{"formula": "AgNpO4", "sg": "P21/c", "xc": "HSE06", "theoretical min. direct gap [eV]": 2.04, "theoretical electronic band gap Eg with SOC included [eV]": 1.59, "theoretical Eg^dir (with SOC) [eV]": 1.64}
{"formula": "La2HfVN5", "sg": "Cmc21", "xc": "HSE06", "theoretical min. direct gap [eV]": 1.92, "theoretical electronic band gap Eg with SOC included [eV]": 1.78, "theoretical Eg^dir (with SOC) [eV]": 1.92}
{"formula": "Na2(OH)I", "sg": "P21/m", "xc": "HSE06", "theoretical min. direct gap [eV]": 3.87, "theoretical electronic band gap Eg with SOC included [eV]": 3.76, "theoretical Eg^dir (with SOC) [eV]": 3.76}
{"formula": "CaCuCoF7", "sg": "C2/c", "xc": "HSE06", "theoretical min. direct gap [eV]": 3.00, "ρ [g/cm³]": 3.61, "signed distance to the hull of all other phases (positive above) [meV per atom]": 65}
{"formula": "Rb3U2TiS6", "sg": "C2/m", "xc": "HSE06", "theoretical min. direct gap [eV]": 0.59}
{"formula": "Rb3SnBr6", "sg": "R-3", "xc": "HSE06", "theoretical min. direct gap [eV]": 1.27, "theoretical electronic band gap Eg with SOC included [eV]": 1.05, "theoretical Eg^dir (with SOC) [eV]": 1.26}
{"formula": "Sr3ZrTi2O9", "sg": "C2/m", "xc": "HSE06", "theoretical min. direct gap [eV]": 3.56, "theoretical electronic band gap Eg with SOC included [eV]": 3.56}
{"formula": "C26H40FeN2O2", "sg": "P-1", "xc": "HSE06", "theoretical min. direct gap [eV]": 5.02, "theoretical electronic band gap Eg with SOC included [eV]": 4.99}
{"formula": "HfSe2", "sg": "P-3m1", "xc": "HSE06+D3", "theoretical min. direct gap [eV]": 2.06, "theoretical electronic band gap Eg with SOC included [eV]": 0.66, "ρ [g/cm³]": 7.86, "signed distance to the hull of all other phases (positive above) [meV per atom]": -169, "observed": "smallest direct gap 2.02 eV (1T, reflectivity), band gap 1.22 eV (CdI2-type layered hexagonal, single crystal, 300 K, optical absorption), density 7.46 g/cm³"}
{"formula": "SrGeF", "sg": "R-3m", "xc": "HSE06", "theoretical min. direct gap [eV]": 1.09, "theoretical electronic band gap Eg with SOC included [eV]": 1.09}
{"formula": "Li5ScO4", "sg": "P2/m", "xc": "HSE06", "theoretical min. direct gap [eV]": 5.71, "theoretical electronic band gap Eg with SOC included [eV]": 5.71}
{"formula": "Ba11Ta6S26", "sg": "P1", "xc": "HSE06", "theoretical min. direct gap [eV]": 1.40, "theoretical electronic band gap Eg with SOC included [eV]": 1.39, "theoretical Eg^dir (with SOC) [eV]": 1.39}
{"formula": "Rb4Mg3H10", "sg": "I4/mmm", "xc": "HSE06", "theoretical min. direct gap [eV]": 4.70, "theoretical electronic band gap Eg with SOC included [eV]": 3.81}
{"formula": "Ca2NiMnO6", "sg": "P312", "xc": "HSE06", "theoretical min. direct gap [eV]": 3.24}
{"formula": "BeSi2O5", "sg": "Pnma", "xc": "HSE06", "theoretical min. direct gap [eV]": 6.77}
{"formula": "TiSeS", "sg": "R3m", "xc": "HSE06", "theoretical min. direct gap [eV]": 0.67, "theoretical electronic band gap Eg with SOC included [eV]": 0.00}
{"formula": "berlinite (AlPO4)", "sg": "P3121", "xc": "HSE06", "theoretical min. direct gap [eV]": 7.80}
{"formula": "C11H16Cl2N2OPd", "sg": "C2", "xc": "HSE06", "theoretical min. direct gap [eV]": 3.99, "theoretical electronic band gap Eg with SOC included [eV]": 3.95}
{"formula": "Sr3Hf2O7", "sg": "Ccce", "xc": "HSE06", "theoretical min. direct gap [eV]": 5.73, "theoretical electronic band gap Eg with SOC included [eV]": 5.69, "theoretical Eg^dir (with SOC) [eV]": 5.69}
{"formula": "AgMg2InS4", "sg": "Cm", "xc": "HSE06", "theoretical min. direct gap [eV]": 1.72, "theoretical electronic band gap Eg with SOC included [eV]": 1.70}
{"formula": "Fr2VSeS2", "sg": "C2/m", "xc": "HSE06", "theoretical min. direct gap [eV]": 2.17, "theoretical electronic band gap Eg with SOC included [eV]": 2.08, "theoretical Eg^dir (with SOC) [eV]": 2.17}
{"formula": "α-PtO2", "sg": "P-3m1", "xc": "r2SCAN+U", "theoretical min. direct gap [eV]": 2.33}
{"formula": "KIrAsO6", "sg": "P312", "xc": "HSE06", "theoretical min. direct gap [eV]": 1.60}
{"formula": "Rb2AgEuF6", "sg": "P-1", "xc": "HSE06", "theoretical min. direct gap [eV]": 2.71}
{"formula": "Sr5GeBi2", "sg": "Pnma", "xc": "r2SCAN+rVV10", "theoretical min. direct gap [eV]": 0.53, "theoretical electronic band gap Eg with SOC included [eV]": 0.35}
{"formula": "C23H14N2", "sg": "P21", "xc": "HSE06", "theoretical min. direct gap [eV]": 2.62, "theoretical electronic band gap Eg with SOC included [eV]": 2.50}
{"formula": "CeTe4Br6", "sg": "C2/m", "xc": "HSE06", "theoretical min. direct gap [eV]": 1.24, "theoretical electronic band gap Eg with SOC included [eV]": 1.26, "theoretical Eg^dir (with SOC) [eV]": 1.30}
{"formula": "1T-PtS2", "xc": "HSE06", "theoretical min. direct gap [eV]": 1.62, "theoretical electronic band gap Eg with SOC included [eV]": 1.30, "theoretical Eg^dir (with SOC) [eV]": 1.69, "observed": "band gap 0.95 eV (layer-type structure)"}
{"formula": "C26H34I2N6Ni", "sg": "P-1", "xc": "HSE06", "theoretical min. direct gap [eV]": 3.64, "theoretical electronic band gap Eg with SOC included [eV]": 3.41, "theoretical Eg^dir (with SOC) [eV]": 3.49}
{"formula": "Na2S", "sg": "P63/mmc", "xc": "HSE06", "theoretical min. direct gap [eV]": 2.75, "theoretical electronic band gap Eg with SOC included [eV]": 2.75}
{"formula": "Na5Zr2F13", "sg": "C2/m", "xc": "r2SCAN", "theoretical min. direct gap [eV]": 7.05}
{"formula": "Tl2SrInI6", "sg": "R3", "xc": "HSE06", "theoretical min. direct gap [eV]": 0.75, "theoretical electronic band gap Eg with SOC included [eV]": 0.58}